Q: What does the study of doping limits (r²SCAN, against HSE06's band edges) give for tetragonal SnHgAg2Te4 (I-42m)?
A: The n-type doping limit below the conduction-band bottom is -0.26 eV and the p-type doping limit above the valence-band top is -0.02 eV.

Q: What does r2SCAN give for spinel Ga2ZnO4 (Fd-3m)?
A: The isotropic shear modulus is 87.2 GPa, the isotropic Young's modulus is 228 GPa, the isotropic Poisson's ratio is 0.308, the elastic constant C11 is 271 GPa, the elastic constant C12 is 161 GPa and the elastic constant C13 is 161 GPa.
As measured, Ga2ZnO4 (Fd-3m) has a Young's modulus of 227 GPa (polycrystal).

Q: What does r²SCAN+rVV10 with HSE06 band edges give for the N vacancy (VN) in monoclinic C9H7NO4Zn (C2/c) (in equilibrium with the phases into which the crystal would decompose)?
A: The formation energy with Fermi level in mid gap is 2.22 eV.

Q: What does r2SCAN give for SrGe2 (P-3m1)?
A: The bulk modulus is 52 GPa.

Task: estimate the r2SCAN result for the neutral Sc vacancy (VSc) in rhombohedral Ni3IrSc2 (R-3m) (24-atom cell).
Answer: density of states within about 0.4 eV of the Fermi level 0.842 states/eV per atom

Task: estimate the HSE06 result for tetragonal RuB (I4_1md).
Answer: density of states within about 0.2 eV of the Fermi level 0.442 states/eV per atom and mean Fermi velocity 3.980 10⁵ m/s

Task: estimate the r2SCAN result for monoclinic AgCa2Ge2 (C2/m).
Answer: absorption of a small sphere in water (400 to 700 nm) 12 μm²/μm³ and absorption of a small sphere in water (700 to 1350 nm) 6.7 μm²/μm³

Task: estimate the r2SCAN result for tetragonal GaFeSrP (P4/nmm).
Answer: Curie Weiss temperature -1000 K

Task: estimate the r²SCAN+rVV10 with HSE06 band edges result for Mg on Na's site in Na3Tm2InSe6 (C2/m) (site 4g at 0 0.33 0, in the growth that favours it most).
Answer: formation energy with Fermi level at valence band top (charge +1) -0.99 eV and formation energy with Fermi level at valence band top (charge 0) 1.18 eV

Q: What does r2SCAN give for monoclinic W3Ti2Si4 (P2_1/c)?
A: The volume is 14.7 Å³/atom.

Q: What does r2SCAN give for tetragonal Ni2NdGe2 (I4/mmm)?
A: The mean on site force constant (Nd) is 107 N/m, the mean on site force constant (Ni) is 106 N/m and the mean on site force constant (Ge) is 152 N/m.

Q: What does r2SCAN give for tetragonal BiGaIr2Nb2 (I-42d)?
A: The electron density of states mass is 0.44 m_e, the effective density of conduction states at 300 K is 7.4e+18 per cm³, the distance to the next conduction band is 0.00 eV, the hole mass is 0.72 m_e, the hole density of states mass is 1.4 m_e and the effective density of valence states at 300 K is 4.1e+19 per cm³.

Task: estimate the PBEsol result for orthorhombic Al3CuPtNi (Pmm2) (at 5 GPa).
Answer: density of states within about 0.2 eV of the Fermi level 0.419 states/eV per atom

Task: estimate the r2SCAN result for the neutral O vacancy (VO) in β-NbBiO4 (site 2i at 0.49 0.1 0.32, O-rich).
Answer: formation energy 4.09 eV

Task: estimate the HSE06 result for the Ge-Hf pair (GeLa–HfLa) in A-La2O3.
Answer: binding energy (positive if they attract) (Fermi level at the host's own trapped hole's level) 0.33 eV and binding energy (positive if they attract) (Fermi level at mid-gap) 0.33 eV

Q: What does r²SCAN+rVV10 with dielectric-dependent hybrid r²SCAN band edges give for cubic InP(110) on a tetragonal InGaAs2(100) [zincblende (110)] substrate, coincidence cell 3 (remark: this method missed its lab check)?
A: The valence offset (film less substrate) is -0.53 eV and the conduction offset (film less substrate) is 0.42 eV.